formula & space group & case & lab value & theory & remark & result \\
\hline
ZrCuSi & Pnma & - & - & DFT (r2SCAN) & - & mean coefficient of linear thermal expansion at 1000 K 10.5 10⁻⁶/K; mean coefficient of linear thermal expansion at 1300 K 10.6 10⁻⁶/K \\
ordered PbZr$_{0.5}$Ti$_{0.5}$O$_{3}$ & R3m & F replacing O, site 9b at 0.17 0.83 0.29 & - & hybrid DFT (HSE06) & further charges may be stable & zero-phonon transition energy for hole capture by the q = 0 defect 3.10 eV; relaxation energy E$_{rel}$ (hole capture, initial charge 0) 1.05 eV; mean phonon energy E$_{ph}$ for capture of a hole by the 0 charge state 80 meV; classical barrier for nonradiative hole capture in charge state 0 0.99 eV; PL peak position for radiative hole capture by the 0 charge state 2.04 eV; free-to-bound emission linewidth at 300 K (hole capture in charge state 0) 0.71 eV \\
Ca$_{3}$PtGa$_{3}$Ge$_{2}$ & P$\bar{6}$2m & - & - & DFT (r2SCAN) & - & compression modulus 72 GPa \\
NaCdVO$_{4}$ & Cmcm & - & - & DFT (r2SCAN) & - & DOS effective mass m$_{d}$* of the conduction band 4.1 mₑ; effective density of states in the conduction band at 300 K 2e+20 cm⁻³; energy separation between the two lowest conduction bands 0.01 eV; hole eff. mass 1.9 mₑ; DOS effective mass m*$_{DOS}$ (holes) 1.8 mₑ; effective valence band density of states (300 K) 5.8e+19 cm⁻³ \\
Ca$_{6}$In$_{2}$NS & Fm$\bar{3}$m & - & - & r²SCAN+rVV10 & - & elastic modulus c$_{11}$ 102 GPa; elastic modulus c$_{12}$ 17.9 GPa; elastic modulus c$_{44}$ 31.2 GPa \\
Mn2Ru3Al & Cmmm & - & - & DFT (r2SCAN) & - & plasma energy 3.47 eV; Fermi-surface rms average of v$_{F}$ 3.06 ×10⁵ m/s; λ × ρ$_{0}$ 13.8 ×10⁻¹⁶ Ω m²; minimum plasma energy ħω_p 2.38 eV; maximum Drude plasma frequency 4.37 eV; electrical resistivity times electron mean free path (ρ·λ) for transport along the best axis 9.98 ×10⁻¹⁶ Ω m² \\
CuGeAsS & R3m & - & - & DFT (PBEsol) & doubtful & κ$_{ph}$ ∥ c at 300 K 15.64 W m-1 K-1 \\
Cu$_{5}$Au$_{6}$As & Immm & - & - & DFT (r2SCAN) & - & volume 15.2 Å³ per atom \\
LaYMg$_{2}$ & P4/mmm & - & - & DFT (r2SCAN) & - & elastic modulus c$_{11}$ 84.9 GPa; elastic modulus c$_{12}$ -2.1 GPa; elastic modulus c$_{13}$ 31.3 GPa; elastic modulus c$_{33}$ 50.4 GPa; elastic modulus c$_{44}$ 37.8 GPa; elastic modulus c$_{66}$ 8.2 GPa \\
BaFe$_{2}$Al$_{9}$(10$\bar{1}$0) surface & P6/mmm & top layer half a layer of BaAl, then 2 Al & - & DFT (r2SCAN) & - & surface relaxation Δz of the outer Ba atoms (relative to the slab center, outward positive) -0.28 Å; surface relaxation Δz of the outer Al atoms (relative to the slab center, outward positive) 0.15 Å \\
Ta$_{28.57}$O$_{71.43}$ glass & - & P replacing O, mean over sites & - & hybrid DFT (HSE06) & this method failed its lab check; a learned potential made the glass & (+/0) defect level above the top of the valence band 3.68 eV; donor ionization energy (+/0) 1.21 eV; acceptor ionization energy (0/-) 3.29 eV; (0/-) defect level below the bottom of the conduction band 1.60 eV; (+/-) defect level above the top of the valence band 3.48 eV; (+/-) defect level below the bottom of the conduction band 1.40 eV \\
InGaZnO4 & P2/m & N on O's site next to W on In's site, an ordered alloy & - & hybrid DFT (HSE06) & N_O–W_In(+7) has rearranged away from the named sites; N_O–W_In(+7) may not be converged; N_O(+5) may not be converged; W_In(+3) may not be converged & association energy (positive if bound) for E$_{F}$ at the VBM -2.61 eV \\
LiOsO4 & P2/c & - & - & DFT (r2SCAN) & - & plasma energy 1.98 eV; Fermi-surface rms average of v$_{F}$ 2.44 ×10⁵ m/s; λ × ρ$_{0}$ 33.4 ×10⁻¹⁶ Ω m²; minimum plasma energy ħω_p 0.78 eV; maximum Drude plasma frequency 3.17 eV; electrical resistivity times electron mean free path (ρ·λ) for transport along the best axis 13.8 ×10⁻¹⁶ Ω m² \\
1T-zirconium disulphide & - & at 300 K & thermal conductivity 2.22 W/(m K) & r²SCAN+rVV10 & - & κ$_{L}$ 12 W m-1 K-1; lattice thermal conductivity without isotope scattering 12 W m-1 K-1; κ$_{lat}$ (grain size 100 nm) 6.3 W m-1 K-1; thermal diffusivity due to phonons 7.5 mm²/s; isochoric volumetric heat capacity 1.63 MJ/(m³ K); heat-capacity-weighted anharmonic phonon linewidth as a percentage of frequency 3.8 \\
MnICl & P2$_{1}$/m & - & - & r²SCAN+U+rVV10 & - & ΔE$_{hull}$ 22 meV per atom; ρ 4.07 g/cm3; formation energy per atom including spin-orbit coupling -1.210 eV atom⁻¹ \\
Ti5Ni4P4 & I4/m & - & - & DFT (r2SCAN) & - & compression modulus 195 GPa \\
Rb$_{2}$AgVSe$_{4}$ & Fddd & - & - & r²SCAN+rVV10 shifted to the HSE06 gap & - & calculated absorption onset relative to the band gap 0.16 eV; photon energy at which the direct absorption coefficient reaches 10 μm⁻¹ 2.37 eV; linear absorption coefficient (direct transitions, 589 nm) 0.49 per μm; η$_{max}$ of an ideal 0.5 μm thick solar cell (direct transitions only) 18.0 % \\
Y$_{6}$MgAg$_{5}$ & Immm & - & - & DFT (r2SCAN) & - & electric field gradient V$_{zz}$ at Mg -0.31 ×10²¹ V/m²; magnesium electric field gradient (EFG) asymmetry parameter 0.33; magnitude of C$_{Q}$(Mg) 1.50 MHz; highest ν$_{NQR}$(Mg) 0.441 MHz \\
Ca2Tl2N & P-3m1 & - & - & DFT (r2SCAN) & - & electric field gradient V$_{zz}$ at Ca 1.63 ×10²¹ V/m²; calcium electric field gradient (EFG) asymmetry parameter 0.00; magnitude of C$_{Q}$(Ca) 1.61 MHz; highest ν$_{NQR}$(Ca) 0.345 MHz; electric field gradient V$_{zz}$ at Tl -26.6 ×10²¹ V/m²; thallium electric field gradient (EFG) asymmetry parameter 0.00 \\
Rb3Sc3ThTe8 & R-3m & - & - & r²SCAN+rVV10 & - & constant-volume specific heat capacity at 298 K 0.222 J g⁻¹ K⁻¹ \\
gamma-elemental boron & - & - & B (R-3m): volume 7.32 Å³/atom (diffraction) & DFT (r2SCAN) & - & volume 7.0 Å³ per atom \\
P-3m1 CaMg2Sb2(0001) on P-4m2 InGaP2(100) [zincblende (110)] & - & - & - & r²SCAN+rVV10 & - & work of separation per unit area 0.91 J/m²; shortest interatomic distance across the interface 2.48 Å; dipole potential step across the interface -1.22 eV \\
Ba$_{3}$MgO & Pm$\bar{3}$m & - & - & hybrid DFT (HSE06) & - & electronic density of states near the Fermi level (within about 0.2 eV) 0.779 states/eV per atom \\
ScTaCr$_{4}$ & F$\bar{4}$3m & - & - & DFT (r2SCAN) & - & volume 14.1 Å³ per atom \\